{"compound": "GaBP2", "space_group": "P3m1", "method": "r²SCAN", "volume [Å3/atom]": 16}
{"compound": "PbNiPdF₆", "space_group": "P2₁, monoclinic", "method": "r2SCAN+U", "lowest energy among non-FM spin configurations, referenced to FM [meV per magnetic atom]": -117}
{"compound": "CeOs3B2", "space_group": "P6/mmm", "method": "r²SCAN", "shear modulus μ [GPa]": 132.8, "Young's modulus [GPa]": 343}
{"compound": "Fe4Co5Ge3", "space_group": "I-4m2", "method": "r²SCAN", "ρ [g cm⁻³]": 8.85, "E_compound − E_competing phases [meV/atom]": 5, "atomisation energy per atom [eV per atom]": 4.67, "DOS at E_F [per eV per atom]": 0.22}
{"compound": "CsTaS3", "space_group": "P63mc", "method": "r²SCAN", "maximum eigenvalue of the hole effective-mass tensor [m_0]": 1.44, "separation ΔE between the top valence band and the next lower band at the hole band edge [eV]": 0.66, "minimum CB to CB+1 separation ΔE_min around the CBM [eV]": 1.26, "closest approach in energy of the top valence band to the next lower band around the VBM [eV]": 0.49, "abs(E_c↑ − E_c↓) [eV]": 0.00, "depth of the highest opposite-spin valence state below the valence band maximum [eV]": 0.00}
{"compound": "Ge₅Sb₂Te₅", "space_group": "Cm, monoclinic", "method": "r2SCAN+D4", "ρ [g cm⁻³]": 6.06, "E_compound − E_competing phases [meV/atom]": 47}
{"compound": "Cs₄Pu₃O₁₁", "space_group": "C2/m, monoclinic", "method": "r²SCAN", "formation energy [eV per atom]": -2.5}
{"compound": "PrSn3", "space_group": "Pm-3m", "method": "r²SCAN", "volume [Å3/atom]": 27, "experiment": "volume 26.37 Å³/atom (diffraction)"}
{"compound": "Hg3I", "space_group": "P-62m", "method": "r2SCAN+rVV10, from the optical spectrum", "intraband plasma frequency [eV]": 4.94}
{"compound": "rock-salt ZnO", "space_group": "Fm-3m", "system": "at 3 GPa", "method": "GW (G0W0@PBE)", "calculated electronic band gap [eV]": 2.3, "experiment": "ZnO (P63mc) at ambient pressure: band gap 3.24 eV (powder, diffuse reflectance)"}
{"compound": "InGa3Sb4", "space_group": "P-4m2", "method": "PET-OMAD-S (machine-learned potential)", "remark": "without LO-TO splitting", "highest Γ-point phonon frequency [cm-1]": 212}
{"compound": "Ca2BrF2", "space_group": "I4/mmm", "method": "optB86b-vdW", "formation energy [eV per atom]": -3.1}
{"compound": "SrNb₂O₆", "space_group": "P4/mmm, tetragonal", "system": "biaxially strained by +2.25% in the (001) plane, cell otherwise fixed", "method": "r²SCAN", "remark": "doubtful", "harmonic mean of the directional hole effective masses [m_0]": 1.512}
{"compound": "MgZnSe₂", "space_group": "R3̄m, rhombohedral", "system": "uniaxial strain ∥ [0001]: -2.4%", "method": "GGA-PBEsol", "speed of sound (shear waves, polycrystal) [km s⁻¹]": 2.537, "Debye temperature (elastic) [K]": 315.9}
{"compound": "AgMgBO₃", "space_group": "P6₃/mmc, hexagonal", "method": "r2SCAN+rVV10", "volume [Å3/atom]": 10}
{"compound": "GaAlAs2", "space_group": "R-3m", "method": "GGA-PBEsol", "DOS near E_F (about ±0.2 eV) [states/eV per atom]": 0.502, "mean Fermi speed [10⁵ m/s]": 7.447}
{"compound": "ZrH3(BH4)", "space_group": "P-43m", "method": "r2SCAN+D4", "magnetic moment [Bohr magnetons per atom]": 0.0}
{"compound": "ScI₂F", "space_group": "Immm, orthorhombic", "method": "vdW-DF-cx", "magnetic moment [Bohr magnetons per atom]": 0.0}
{"compound": "Ti₆BiSb", "space_group": "Pmna, orthorhombic", "method": "GGA-PBE", "magnetic moment [Bohr magnetons per atom]": 0.0}
{"compound": "CsNaMn₂P₂", "space_group": "P4mm, tetragonal", "method": "r2SCAN+rVV10", "ρ [g cm⁻³]": 3.76, "atomisation energy per atom [eV per atom]": 3.31}
{"compound": "Al3Sb2As", "space_group": "I-4m2", "method": "GGA-PBEsol", "speed of sound (shear waves, polycrystal) [km s⁻¹]": 2.772, "Debye temperature (elastic) [K]": 305.9}
{"compound": "In4Ga2PAs5", "space_group": "C2", "system": "+1.5% biaxial strain in the (001) plane", "method": "r2SCAN+D3(BJ)", "calculated electronic band gap [eV]": 0.2}
{"compound": "Li₂AuGa", "space_group": "F4̄3m, cubic", "method": "PET-OMAD-S (machine-learned potential)", "arithmetic mean of the Voigt and Reuss shear moduli [GPa]": 28.89, "aggregate Young's modulus Y (VRH) [GPa]": 75.84, "single-crystal elastic constant C11 [GPa]": 81.38, "single-crystal elastic constant C12 [GPa]": 60.43, "single-crystal elastic constant C44 [GPa]": 55.33, "ν_VRH": 0.312}
{"compound": "BiOBr", "space_group": "Pnma, orthorhombic", "method": "HSEsol", "calculated electronic band gap [eV]": 3.6, "experiment": "BiOBr (P4/nmm): band gap 2.92 eV (experimental value quoted from Springer Materials)"}